Simulation summary

DFT (r2SCAN) predicts that cubic rubidium radium fluoride RbRaF6 (Pm-3) (-2% strain applied along the [001] axis) has a minimum optical phonon frequency ω_min at the Γ point (imaginary modes negative) of 70.56 cm^-1.
EAM (force field) gives tetragonal Ni7Al intermetallic (I4/mmm) ((100) in-plane biaxial strain of +0.75%) a minimum optical phonon frequency ω_min at the Γ point (imaginary modes negative) of 155.2 cm^-1.
rVV10 gives monoclinic InCl2Br (C2/m) (under +1.5% shear between [010] and [001]) a minimum optical phonon frequency ω_min at the Γ point (imaginary modes negative) of 52.61 cm^-1.
DFT-PBEsol predicts that Ag2Al (Cmc21) has a minimum optical phonon frequency ω_min at the Γ point (imaginary modes negative) of 66.36 cm^-1.
DFT-PBEsol gives tetragonal ordered HgS0.25Se0.5Te0.25 (P-4m2) a minimum optical phonon frequency ω_min at the Γ point (imaginary modes negative) of 15.90 cm^-1.
DFT (LDA) predicts that rutile germanium dioxide (-2% strain applied along the [110] axis) has a minimum optical phonon frequency ω_min at the Γ point (imaginary modes negative) of 144.2 cm^-1, an average high-frequency dielectric constant of 4.285 and a directionally averaged long-wavelength refractive index of 2.070. In experiments on unstrained GeO2 (P42/mnm), the electronic permittivity is 4.1 (in the basal plane). In experiments on unstrained GeO2 (crystalline, 6-coordinated Ge, P42/mnm), the refractive index is 2.016 (at 589 nm, mean over crystal directions if anisotropic).
DFT-PBEsol predicts that orthorhombic Zr2AuGa intermetallic (Pmm2) has a minimum optical phonon frequency ω_min at the Γ point (imaginary modes negative) of 60.10 cm^-1.
DFT (r2SCAN) predicts that trigonal radium magnesium bismuth hydride RaMgBiH (P3m1) has a minimum optical phonon frequency ω_min at the Γ point (imaginary modes negative) of 66.15 cm^-1.
hybrid DFT (HSE06) predicts that tetragonal ordered Cd0.25Zn0.75O (P-4m2) (+1% strain applied along the [001] axis) has a minimum optical phonon frequency ω_min at the Γ point (imaginary modes negative) of 71.67 cm^-1.
DFT-PBEsol gives SnAgIn (P4/nmm) a minimum optical phonon frequency ω_min at the Γ point (imaginary modes negative) of 39.03 cm^-1.
hybrid DFT (HSE06) gives orthorhombic WTaAl2 intermetallic (Cmmm) a minimum optical phonon frequency ω_min at the Γ point (imaginary modes negative) of 46.01 cm^-1.
DFT (r2SCAN) gives rhombohedral Ge5C3 (R3m) a minimum optical phonon frequency ω_min at the Γ point (imaginary modes negative) of 48.11 cm^-1.
DFT-PBEsol predicts that rhombohedral Ta2CoAl3 intermetallic (R-3m) (-0.5% strain applied along the [11-20] axis) has a minimum optical phonon frequency ω_min at the Γ point (imaginary modes negative) of 105.2 cm^-1.
r²SCAN+D3(BJ) gives alpha-As2Te3 (C2/m) a minimum optical phonon frequency ω_min at the Γ point (imaginary modes negative) of 38.92 cm^-1.
DFT-PBEsol gives orthorhombic iron cobalt boride FeCoB2 (Imm2) (in the FeRuB2 lattice) a minimum optical phonon frequency ω_min at the Γ point (imaginary modes negative) of 199.0 cm^-1.
HSE06+D3 predicts that CO2 (Pa-3) has a minimum optical phonon frequency ω_min at the Γ point (imaginary modes negative) of 58.57 cm^-1.
SevenNet-l3i5 (machine-learned potential) gives tetragonal gold boride AuB (I4/mmm) (in the PtB lattice) a minimum optical phonon frequency ω_min at the Γ point (imaginary modes negative) of 66.71 cm^-1.
DFT-PBEsol gives rhombohedral Pb4CdSTe4 (R-3m) (at a pressure of 4 GPa) a minimum optical phonon frequency ω_min at the Γ point (imaginary modes negative) of 37.78 cm^-1.
DFT-PBEsol predicts that monoclinic Ge2BiSbTe5 (Cm) has a minimum optical phonon frequency ω_min at the Γ point (imaginary modes negative) of -43.18 cm^-1.
WC gives zinc-blende mercury telluride ((001) in-plane biaxial strain of +1.2%) a minimum optical phonon frequency ω_min at the Γ point (imaginary modes negative) of 120.4 cm^-1.
PET-OMAD-S (machine-learned potential) predicts that rhombohedral HgZn5S4Te2 (R3) (under +1.5% shear between [11-20] and [0001]) has a minimum optical phonon frequency ω_min at the Γ point (imaginary modes negative) of 40.79 cm^-1.
MACE-MPA-0+D3(BJ) (machine-learned potential) predicts that AgC2N3 (Cmcm) (remark: doubtful: it relaxed to a cell whose proportions differ from the given one's by over 8%) has a minimum optical phonon frequency ω_min at the Γ point (imaginary modes negative) of 16.94 cm^-1.
WC predicts that tetragonal zinc lead phosphide ZnPbP2 (I-42d) has a minimum optical phonon frequency ω_min at the Γ point (imaginary modes negative) of 53.61 cm^-1.
PET-MAD-S 1.6 (machine-learned potential) gives Ca3W2N6 (I4/mmm) (-2.4% biaxial strain in the (001) plane) a minimum optical phonon frequency ω_min at the Γ point (imaginary modes negative) of 42.65 cm^-1.